Calculated properties

[r2SCAN meta-GGA] ordered Hf0.5Zr0.5O2 (P2_1): thermal expansion coefficient along the a axis at 300 K = 5.4 ppm/°C, b-axis CTE at 300 K = 6.6 ppm/°C, αc(300 K) = 8.5 ppm/°C
[r2SCAN meta-GGA] 413 MAX phase AlTi4N3: thermal expansion coefficient along the a axis at 300 K = 7.3 ppm/°C, b-axis CTE at 300 K = 7.3 ppm/°C, αc(300 K) = 7.0 ppm/°C; vs observed: linear thermal expansion coefficient = 8.3 10⁻⁶/K (powder, in the basal plane, 298 to 1073 K, high-temperature X-ray diffraction), linear thermal expansion coefficient = 8.3 10⁻⁶/K (along c, high-temperature diffraction)
[r²SCAN+rVV10] ordered ZnTe0.5Se0.5 (P-4m2): thermal expansion coefficient along the a axis at 300 K = 8.5 ppm/°C, b-axis CTE at 300 K = 8.5 ppm/°C, αc(300 K) = 7.2 ppm/°C
[r2SCAN meta-GGA] fct iron platinum: thermal expansion coefficient along the a axis at 300 K = 17.6 ppm/°C, b-axis CTE at 300 K = 17.6 ppm/°C, αc(300 K) = -0.5 ppm/°C